HfTi3Fe4Sb4 (space group I-42m) by r2SCAN meta-GGA -> atomic volume 18.3 Å3/atom
orthorhombic Pb4CdRb3 (space group Pmmn, orthorhombic) by r2SCAN meta-GGA -> atomic volume 42.8 Å3/atom
tetragonal Al6Ga4TaZr (space group I-42m, tetragonal) by PET-OMat-S (machine-learned potential) -> atomic volume 17.7 Å3/atom
RbLiCdSe2 (space group I-4m2) by vdW-DF3-opt2 -> atomic volume 26.5 Å3/atom
chalcopyrite InAgSe2 by DFT (PBEsol) -> atomic volume 27.3 Å3/atom [experiment: volume = 27.27 Å³/atom (diffraction)]
RbLi6(BO3)2F (space group Pnma) by r2SCAN meta-GGA -> atomic volume 10.7 Å3/atom [experiment: volume = 10.66 Å³/atom (296 K, diffraction)]
orthorhombic WAlO5 (space group C222_1, orthorhombic) by HSE06+D3 -> atomic volume 10.9 Å3/atom
monoclinic Ga2Na2O2SeS (space group Pm, monoclinic) by r2SCAN meta-GGA -> atomic volume 19.1 Å3/atom
monoclinic MoAg3I2Br6 (space group C2/m, monoclinic) by r2SCAN+U+rVV10 -> atomic volume 28.4 Å3/atom
tetragonal Co2FeScC (space group P4/mmm, tetragonal) by SevenNet-l3i5 (machine-learned potential) -> atomic volume 11.2 Å3/atom
ZrTi2AgN (space group P4/mmm) by DFT (PBEsol) -> atomic volume 15.0 Å3/atom
monoclinic CoHgKCl5 (space group C2/c, monoclinic) by r2SCAN+U+rVV10 -> atomic volume 26.7 Å3/atom
cubic HgRb2Se (space group Fm-3m, cubic) by HSE06 hybrid DFT -> atomic volume 36.4 Å3/atom
MgCoF6 (space group R-3m), no spin by r2SCAN+U -> atomic volume 10.1 Å3/atom
Ce2InO2 (space group I4/mmm) by HSE06 hybrid DFT -> atomic volume 22.9 Å3/atom
rhombohedral PuNa3Br6 (space group R3, rhombohedral) by r2SCAN+U -> atomic volume 31.8 Å3/atom
monoclinic GaFeCl5 (space group C2/c, monoclinic) by r2SCAN+U+rVV10 -> atomic volume 25.2 Å3/atom
orthorhombic PbZrHf2 (space group Cmcm, orthorhombic) by r2SCAN meta-GGA -> atomic volume 23.4 Å3/atom
tetragonal Cu2RhTa (space group I4/mmm, tetragonal) by PET-MAD-S 1.6 (machine-learned potential) -> atomic volume 13.6 Å3/atom
orthorhombic BiEu2SrNa3Sb2 (space group Amm2, orthorhombic) by r2SCAN+rVV10 -> atomic volume 31.0 Å3/atom
orthorhombic Al4P3Sb (space group Amm2, orthorhombic), +1% uniaxial strain along [100] by PET-OMat-S (machine-learned potential) -> atomic volume 23.1 Å3/atom
tetragonal CuFeC5N6O (space group I4mm, tetragonal), +1.6% biaxial strain in the (110) plane by DFT (PBEsol) -> atomic volume 19.7 Å3/atom
monoclinic Nb2Ti2C3 (space group C2/m, monoclinic) by PET-MAD-S 1.6 (machine-learned potential) -> atomic volume 12.0 Å3/atom
monoclinic Cu2SiS3 (space group Cc, monoclinic), at 10 GPa by r2SCAN meta-GGA -> atomic volume 15.9 Å3/atom